First-principles data

DFT (r2SCAN) gives scandium hafnium silicide (ScHf2Si2) in No. 127 a magnetisation of 0.090 T and a spin polarisation at Fermi level of -1 %.
hybrid DFT (HSE06) predicts that diffusion of interstitial Na in rhombohedral yttrium oxide fluoride (q=+1) has a migration barrier (within the (0 0 1) plane) of 3.29 eV.
hybrid DFT (HSE06) predicts that ruthenium beryllium aluminum boride (RuBe3AlB) in No. 160 has a complexity factor of the electrons in HSE06 of 3.5, an electron mass in HSE06, in the lightest direction of 0.26 mₑ, an electron mass in HSE06, in the heaviest direction of 0.28 mₑ, a least vertical distance from the electrons' band to the next, near its edge, in HSE06 of 2.77 eV, an assured complexity factor of the electrons in HSE06 of 3.5 and an assured density-of-states mass of the electrons in HSE06 of 0.63 mₑ.
DFT (LDA) gives calcium titanium lead oxide (Ca2TiPbO6) in No. 225 a calculated band gap of 2.21 eV.
r²SCAN+U predicts that lithium lead neptunium bromide (Li2PbNpBr8) in No. 2 has a volume of 33.3 Å³/atom.
DFT (r2SCAN) gives InGa6Sb5As2 in R3m a formation energy of -0.27 eV/atom.
r²SCAN+U gives barium nickel fluoride (Ba2Ni7F18) in No. 2 a mean on site force constant (Ba) of 84 N/m, a mean on site force constant (Ni) of 243 N/m and a mean on site force constant (F) of 117 N/m.
DFT (r2SCAN) predicts that the 57Fe Mössbauer spectrum of Ti3Fe2 intermetallic in No. 123 has a mean isomer shift against α-iron of -0.28 mm/s.
r²SCAN+rVV10 with HSE06 band edges predicts that Cl incorporated on the Se sublattice in TeSe5 in No. 5 (site 4c at 0.11 0.62 0.82) has a unpaired electrons (charge +1) of 0.00, a unpaired electrons (charge 0) of 1 and a unpaired electrons (charge -1) of 0.00.
PET-OMat-S (machine-learned potential) gives V2WGe2 in P4/mbm a volume of 14.6 Å³/atom.
SevenNet-l3i5 (machine-learned potential) gives Sr2Pd2FeRuGe4 in C222 a transverse speed of sound in a polycrystal of 2.043 km/s and an elastic Debye temperature of 252.7 K.
DFT (r2SCAN) gives Sc4IrZn2Ga in R-3m a reflectance (450 nm) of 42 %, a reflectance (550 nm) of 47 %, a reflectance (633 nm) of 49 % and a reflectance (650 nm) of 50 %.
hybrid DFT (HSE06) gives MnHfF6 in P-1 (remark: doubtful) a hole mass (harmonic mean over directions) of 1.632 m_e, a highest zone-centre vibration of the computed cell of 650.4 cm⁻¹ and a largest spin moment on one atom of 4.492 μB.
DFT (PBEsol) gives carborundum (SiC) in No. 44 (-1.5% biaxial strain in the (001) plane) (remark: without LO-TO splitting) a highest zone-center phonon of 952 cm-1. In the lab, unstrained SiC (3C (zinc blende), F-43m) shows a highest zone-centre phonon of 797.5 cm⁻¹ (292 K, FTIR reflectance).
DFT (r2SCAN) predicts that hexagonal ErPdAl has a volume of 19.3 Å³/atom.
AMSET without the carriers' screening of phonons (r²SCAN's bands fitted to HSE06's, with spin-orbit coupling) predicts that sodium magnesium silicide (Na2MgSi) in No. 129 has a share of polar phonons in the pure crystal's scattering of holes at 600 K of 95 %, a ratio of the best axis's peak power factor with holes at 600 K by AMSET to the worst axis's at that doping of 1.2, a peak power factor with holes at 600 K by AMSET along the best axis of 31.7 μW/(cm K²), a conductivity with 10¹⁹ holes per cm³ at 600 K by AMSET of 44 S/cm and a mobility with 10¹⁹ holes per cm³ at 600 K by AMSET of 27 cm²/(V s).